First-principles data

| formula | space group | case | functional | remark | result | observed |
|---|---|---|---|---|---|---|
| V₃Te₄Se₂ | P3m1 | - | r2SCAN+rVV10 | - | formation energy -0.52 eV/atom | - |
| GaNb₄C₂ | R3̄m | - | r²SCAN | - | resistivity times mean free path along worst axis 15.0 ×10⁻¹⁶ Ω m² | - |
| Nb₄HfC₅ | I4/m | - | r²SCAN | - | shear modulus 211 GPa; Young's modulus 512 GPa | - |
| Mg₂SiO₄ | I4̄2d | - | GGA-PBEsol | - | volume 11.0 Å³/atom | Mg2SiO4 (Pnma): volume = 10.37 Å³/atom (diffraction) |
| GaHg₂RbO₄ | P4₂/n | - | r2SCANh | - | magnetic moment 0.00 μB/atom | - |
| CdMgTe₂ | Pmc2₁ | Te vacancy, site 2a at 0 0.16 0.63 | DD-RSH-CAM | further charges may be stable | transition level above valence band (+2/0) 1.51 eV; transition level below conduction band (+2/0) 1.46 eV; transition level above valence band (0/-2) 2.55 eV; transition level below conduction band (0/-2) 0.42 eV | - |
| SrSiB₂O₆ | R3̄ | - | r²SCAN | - | isochoric specific heat at 298 K 0.624 J/(g K) | - |
| SrCsSbBr₆ | P312 | - | HSE | - | theoretical least direct gap 3.77 eV; theoretical band gap with spin-orbit coupling 3.49 eV; theoretical least direct gap with spin-orbit coupling 3.50 eV | - |